Calculated properties

alpha-MnCl2·4H2O by HSE06 → theoretical electronic band gap 5.35 eV
K2Zn3O4 in C2/c, No. 15 by r²SCAN → elastic constant C11 91.5 GPa, elastic constant C12 30.8 GPa, elastic constant C13 39.4 GPa, elastic constant C22 98.8 GPa, elastic constant C23 52.5 GPa, elastic constant C33 119 GPa
PdSn in P63/mmc, No. 194 by r²SCAN → product of resistivity and electron mean free path along the least favourable axis 13.7 ×10⁻¹⁶ Ω m²
NaPuCl6 in P-31m, No. 162 by r2SCAN+rVV10 → minimum Pu–Cl interatomic distance 2.52 Å, minimum Na–Cl interatomic distance 2.82 Å
ScVC2 in P63/mmc, No. 194 by r²SCAN → real part of the dielectric constant at a wavelength of 633 nm 1.5, imaginary part of the dielectric constant at a wavelength of 633 nm 10
vacancy-ordered double perovskite Rb2SnBr6 in Fm-3m by r2SCAN with spin–orbit coupling → intrinsic Seebeck coefficient at 900 K -565 μV/K
tetragonal scheelite BiVO4 in I41/a, No. 88 by HSE06 → atomic volume 12.7 Å³/atom; vs experiment: BiVO4 (Pbcn): volume = 13.44 Å³/atom (diffraction)
Ti5GaSi2 in I4/mcm, No. 140 by r²SCAN → smallest silicon–silicon separation d_min 2.42 Å, minimum Ti–Si interatomic distance 2.57 Å, minimum Ti–Ga interatomic distance 2.73 Å
ZnVO3F in C2/m, No. 12 by r2SCAN+rVV10 → shear modulus of elasticity 35 GPa, Young modulus 89 GPa
YMn2GaZr2N6 in Cm, No. 8 by r²SCAN → formation enthalpy -1.21 eV atom⁻¹
Ti2RhZn in P4/mmm, No. 123 by r²SCAN → ω_p 4.35 eV, root-mean-square Fermi velocity 3.81 ×10⁵ m/s, ρ_0λ product 10.5 ×10⁻¹⁶ Ω m², smallest principal plasma frequency 3.92 eV, ω_p,max 5.09 eV, resistivity–mean free path product along the best axis 8.07 ×10⁻¹⁶ Ω m²
Na2CdTe2 in P3m1 by r²SCAN → average lattice thermal conductivity at room temperature 1.047 W/(m·K), κ_L perpendicular to c at room temperature 1.239 W/(m·K), lattice thermal conductivity in the c direction at room temperature 0.664 W/(m·K), mean κ_lat of the monoisotopic crystal at room temperature 1.053 W/(m·K)
TiRuRhPt in Pmmm, No. 47 by r²SCAN → theoretical electronic band gap 0.00 eV
LaNbO4 in P2/c, No. 13 by r2SCAN with spin–orbit coupling → valence-band spin splitting 0.00 meV, valence-band spin-splitting constant 0.00 eV Å, conduction-electron spin splitting 0.00 meV, coefficient α of the linear-in-k spin splitting in the conduction band 0.00 eV Å
FeMoO4Cl in P4/nmm by r2SCAN+U → distance to the convex hull 0.0 meV per atom, D_calc 3.51 g/cm^3
LaInSb2 in P21/m, No. 11, (10-3) face by r2SCAN+rVV10 → work function Φ 4.04 eV
Pd2P in Fm-3m, No. 225 by r²SCAN → real part of the dielectric constant at a wavelength of 633 nm -6.2, imaginary part of the dielectric constant at a wavelength of 633 nm 6.8
LaPt2In7 in I4/mmm, No. 139 by r²SCAN → interband contribution to ε_2 at 0.5 eV 54, interband contribution to ε_2 at 0.75 eV 38, interband contribution to ε_2 at 1 eV 35, interband contribution to ε_2 at 1.25 eV 33, interband contribution to ε_2 at 1.5 eV 30, interband contribution to ε_2 at 2 eV 18
Pd6ZnSb in P4/mmm, No. 123 by r²SCAN → EFG tensor eigenvalue V_zz for Zn 0.57 ×10²¹ V/m², EFG asymmetry parameter η at the Zn site 0.00, Zn quadrupolar coupling constant C_Q (absolute value) 1.68 MHz, maximum zinc nuclear quadrupole resonance (NQR) frequency 0.503 MHz, EFG tensor eigenvalue V_zz for Sb 1.42 ×10²¹ V/m², EFG asymmetry parameter η at the Sb site 0.00
MgGe2 in R-3m, No. 166 by TM → atomic volume 20.3 Å³/atom
AgMnAuAsTe4 in I-4 by PBEsol+DMFT → maximum PM-phase persistent d-shell moment 4.717 μB, largest instantaneous d-shell moment m_inst 4.750 μB
La3PdZn3 in Imm2, No. 44 by r²SCAN → net magnetic moment μ 0.03 Bohr magnetons per atom
Er2Ni2In in Cmmm, No. 65, (001) face, top layer Ni2In, then 2 Er by r²SCAN → work function Φ 4.38 eV
Sr2RhPdAl6 in R-3m, No. 166 by r²SCAN → Al quadrupolar coupling constant C_Q (absolute value) 13.0 MHz, maximum aluminum nuclear quadrupole resonance (NQR) frequency 3.83 MHz